Calculated properties

- Ba4O10Ti3 (Fmm2), at 300 K: r2SCAN meta-GGA 50% quantile of the κL-weighted phonon frequency distribution for a 100 nm grain size 71 1/cm, 90% quantile of the κL-weighted phonon frequency distribution for a 100 nm grain size 338 1/cm
- Pd9AlSn2 (P4/mmm): r2SCAN meta-GGA Pd 4d electron count per atom (filled states) 9.3, occupied Pd 4d band centre relative to EF -2.70 eV, Al 3p electron count per atom (filled states) 1.9, occupied Al 3p band centre relative to EF -3.84 eV, Sn 5s electron count per atom (filled states) 1.4, occupied Sn 5s band centre relative to EF -7.48 eV
- La2Rh3Sn5 (Ibam), dilute Cu solute: r2SCAN meta-GGA (remark: it replaces Rh; with a chemical potential of -0.9 eV for the replaced atom) solution energy referenced to the solute's elemental chemical potential -0.05 eV
- LaV2O6(IO3) (Pbcm), interstitial La: r2SCAN with HSE06 band edges (remark: further charges may be stable) zero-phonon line (ZPL) for hole capture at q = +2 2.45 eV, structural relaxation energy after a defect of charge +2 captures a hole 0.52 eV, ⟨ħω⟩ (h⁺ capture, initial q = +2) 78 meV, lower limit of the Huang-Rhys parameter for hole capture at q = +2 6.6, classical hole capture barrier (q = +2) 1.80 eV, peak emission energy Eem for hole capture at charge +2 (if radiative) 1.93 eV
- CuTa4Te4Se4 (F-43m): r2SCAN meta-GGA modulus of elasticity in shear 17.9 GPa, modulus of elasticity 49.3 GPa, Poisson's coefficient ν 0.38, ρ_calc 8.38 g cm⁻³, bulk modulus (K) 66.6 GPa, universal elastic anisotropy index 0.23
- RbAg4Cl7 (Immm): r2SCAN+rVV10 nearest-neighbour Ag–Cl distance 2.46 Å, nearest-neighbour Rb–Cl distance 3.56 Å
- HSSeU (R3m): r2SCAN+rVV10 shifted to the HSE06 gap refractive index in the long-wavelength limit 3.12, high-frequency relative permittivity 9.72, n at 589 nm 3.13, Δn(λ → ∞) 0.591, optical birefringence at 589 nm 0.192, threshold energy for direct absorption of 1 per micrometer 1.90 eV
- Ca4AuBiO (I4mm): r2SCAN+rVV10 elastic modulus c11 95.4 GPa, elastic modulus c12 31.0 GPa, elastic modulus c13 32.4 GPa, elastic modulus c33 62.7 GPa, elastic modulus c44 15.6 GPa, elastic modulus c66 36.5 GPa
- a-Sb25Te75 (at.%): r2SCAN+rVV10 (remark: a learned potential made the glass) density d 5.91 g cm⁻³
- La3SnC (Pm-3m): r2SCAN meta-GGA modulus of elasticity in shear 43.7 GPa, modulus of elasticity 107 GPa, Poisson's coefficient ν 0.23, ρ_calc 6.38 g cm⁻³, bulk modulus (K) 65.6 GPa, universal elastic anisotropy index 0.13
- Zr4InC2As (P-6m2): r2SCAN meta-GGA absorptive part of the interband relative permittivity at 0.5 eV 23, absorptive part of the interband relative permittivity at 0.75 eV 22, absorptive part of the interband relative permittivity at 1 eV 17, absorptive part of the interband relative permittivity at 1.25 eV 17, absorptive part of the interband relative permittivity at 1.5 eV 19, absorptive part of the interband relative permittivity at 2 eV 17
- AuFe (P4/mmm): r2SCAN meta-GGA absorptive part of the interband relative permittivity at 3 eV 10, absorptive part of the interband relative permittivity at 5 eV 6.9
- Mn2V6W (C2/m): r2SCAN meta-GGA reflection dip wavelength λ_dip 420 nm, reflectivity at the dip 56 %
- cubic O3Sc2 (Ia-3), silicon atom occupying a scandium lattice site next to a nitrogen atom occupying an oxygen lattice site: PBE0 ε(4+/5+) − Ev 1.14 eV, ε(3+/4+) − Ev 1.86 eV, ε(2+/3+) − Ev 2.24 eV, ε(1+/2+) − Ev 2.34 eV, ε(0/1+) − Ev 2.51 eV, ε(2-/0) − Ev 5.61 eV
- Co2MgMn4O12 (C2): HSE06 hybrid DFT max. abs. magnetic moment per Mn atom (within atomic spheres) 2.63 Bohr magnetons
- orthorhombic O3PbSr (Pnma): HSEsol theoretical Eg^dir 1.52 eV; vs experiment: band gap = 1.76 eV (optical)
- BaSr2O3 (P-3m1), Sr vacancy, in the growth that favours it most: r2SCAN with HSE06 band edges (remark: further charges may be stable) defect formation energy ΔHD,q (q = 0, EF = EV) 3.78 eV, defect formation energy ΔHD,q (q = -1, EF = EV) 3.95 eV, defect formation energy ΔHD,q (q = -2, EF = EV) 5.22 eV
- Tl8BaSnTe6 (I4/m): HSE06 hybrid DFT theoretical Eg^dir 1.14 eV
- Rh3SbY2 (P63/mmc): r2SCAN meta-GGA elastic modulus c11 249 GPa, elastic modulus c12 72.2 GPa, elastic modulus c13 97.8 GPa, elastic modulus c33 256 GPa, elastic modulus c44 32.0 GPa
- Ba2YPaO6 (Fm-3m): HSE06 hybrid DFT theoretical energy band gap 5.54 eV
- Ca2Ge3Pt (P6/mmm): r2SCAN meta-GGA ΔHf -0.82 eV atom⁻¹
- Cs2TlIrBr6 (Fm-3m): r2SCAN+rVV10 ⟨V_Bader⟩(Cs) 40.3 Å³, ⟨V_Bader⟩(Tl) 27.3 Å³, ⟨V_Bader⟩(Ir) 16.5 Å³, ⟨V_Bader⟩(Br) 36.1 Å³
- ZnAlBiS (R3m): MGGAC (remark: doubtful: the gap is so narrow that the bands may be crossed or inverted) theoretical minimum direct band gap 0.031 eV
- CaCu2Ga2Sc (P-3m1): r2SCAN meta-GGA volume 18.5 Å³ per atom